Calculated properties

* InAl5Sb6 in C222: r2SCAN lowest optical phonon at the zone centre (negative if imaginary) 53.79 cm⁻¹, mean linear thermal expansion coefficient at 300 K 4.759 10⁻⁶/K, mean Grüneisen parameter at 300 K 0.612, heat capacity at constant pressure at 300 K 276.4 J/(mol K), entropy at 298.15 K 407.4 J/(mol K)
* Zr₂PtPdSi₂ in Pmn2₁: PBEsol lowest optical phonon at the zone centre (negative if imaginary) 89.20 cm⁻¹, mean linear thermal expansion coefficient at 300 K 7.662 10⁻⁶/K, mean Grüneisen parameter at 300 K 1.863, heat capacity at constant pressure at 300 K 136.80 J/(mol K), entropy at 298.15 K 168.84 J/(mol K)
* CuAl2 in Immm: PBEsol lowest optical phonon at the zone centre (negative if imaginary) 146.6 cm⁻¹, mean linear thermal expansion coefficient at 300 K 20.19 10⁻⁶/K, mean Grüneisen parameter at 300 K 2.352, heat capacity at constant pressure at 300 K 72.51 J/(mol K), entropy at 298.15 K 93.75 J/(mol K); vs measured: CuAl2 (I4/mcm): linear thermal expansion coefficient = 16.1 10⁻⁶/K, heat capacity = 73.56 J/(mol K) (290 to 373 K, mean over 17-100 C)
* rhombohedral beta-CuCNS: r2SCAN lowest optical phonon at the zone centre (negative if imaginary) 113.0 cm⁻¹, mean linear thermal expansion coefficient at 300 K 12.17 10⁻⁶/K, thermal expansion coefficient across the c axis at 300 K 21.68 10⁻⁶/K, thermal expansion coefficient along the c axis at 300 K -6.848 10⁻⁶/K, mean Grüneisen parameter at 300 K 0.865, heat capacity at constant pressure at 300 K 78.28 J/(mol K)
* pyrite-type GeN₂ in Pa-3: PET-OMAD-S (machine-learned potential) lowest optical phonon at the zone centre (negative if imaginary) 218.2 cm⁻¹, mean linear thermal expansion coefficient at 300 K 4.884 10⁻⁶/K, mean Grüneisen parameter at 300 K 1.196, heat capacity at constant pressure at 300 K 45.45 J/(mol K), entropy at 298.15 K 33.27 J/(mol K)
* MgNiAl2 in Cmcm: r2SCAN lowest optical phonon at the zone centre (negative if imaginary) 137.8 cm⁻¹, mean linear thermal expansion coefficient at 300 K 12.65 10⁻⁶/K, mean Grüneisen parameter at 300 K 1.488, heat capacity at constant pressure at 300 K 91.96 J/(mol K), entropy at 298.15 K 100.96 J/(mol K)
* CoIn₂ in P4/mmm: PBEsol lowest optical phonon at the zone centre (negative if imaginary) 80.05 cm⁻¹, mean linear thermal expansion coefficient at 300 K 11.65 10⁻⁶/K, thermal expansion coefficient across the c axis at 300 K 15.10 10⁻⁶/K, thermal expansion coefficient along the c axis at 300 K 4.750 10⁻⁶/K, mean Grüneisen parameter at 300 K 1.663, heat capacity at constant pressure at 300 K 74.40 J/(mol K)
* CaMgSi in P4/nmm: PET-OMAD-S (machine-learned potential) lowest optical phonon at the zone centre (negative if imaginary) 141.1 cm⁻¹, mean linear thermal expansion coefficient at 300 K 15.65 10⁻⁶/K, thermal expansion coefficient across the c axis at 300 K 18.53 10⁻⁶/K, thermal expansion coefficient along the c axis at 300 K 9.897 10⁻⁶/K, mean Grüneisen parameter at 300 K 1.363, heat capacity at constant pressure at 300 K 70.02 J/(mol K)
* FeAsS in P21/c, at 1.5 GPa: PET-OMAD-S (machine-learned potential) lowest optical phonon at the zone centre (negative if imaginary) 140.8 cm⁻¹, mean linear thermal expansion coefficient at 300 K 7.390 10⁻⁶/K, mean Grüneisen parameter at 300 K 1.340, heat capacity at constant pressure at 300 K 64.17 J/(mol K), entropy at 298.15 K 62.40 J/(mol K); vs measured: FeAsS (P21/c) at ambient pressure: linear thermal expansion coefficient = 10.3 10⁻⁶/K (300 to 673 K, in situ synchrotron X-ray diffraction), standard entropy = 68.49 J/(mol K) (298.15 K, integrated low-temperature calorimetric heat capacity); FeAsS (arsenopyrite, P21/c) at ambient pressure: heat capacity = 70.17 J/(mol K) (273 to 373 K, mean over 0-100 C)
* B₂PSb in R3m: r2SCAN lowest optical phonon at the zone centre (negative if imaginary) 156.5 cm⁻¹, mean linear thermal expansion coefficient at 300 K 4.470 10⁻⁶/K, thermal expansion coefficient across the c axis at 300 K 4.935 10⁻⁶/K, thermal expansion coefficient along the c axis at 300 K 3.539 10⁻⁶/K, mean Grüneisen parameter at 300 K 0.901, heat capacity at constant pressure at 300 K 68.36 J/(mol K)
* TaVC₂ in Pmmn: r2SCAN lowest optical phonon at the zone centre (negative if imaginary) 110.3 cm⁻¹, mean linear thermal expansion coefficient at 300 K 6.845 10⁻⁶/K, mean Grüneisen parameter at 300 K 2.147, heat capacity at constant pressure at 300 K 74.64 J/(mol K), entropy at 298.15 K 75.32 J/(mol K)
* ordered Mg₀.₅Cd₀.₅Se₀.₅Te₀.₅ in I2₁2₁2₁: PBEsol lowest optical phonon at the zone centre (negative if imaginary) 42.81 cm⁻¹, mean linear thermal expansion coefficient at 300 K 3.549 10⁻⁶/K, mean Grüneisen parameter at 300 K 0.357, heat capacity at constant pressure at 300 K 47.54 J/(mol K), entropy at 298.15 K 82.02 J/(mol K)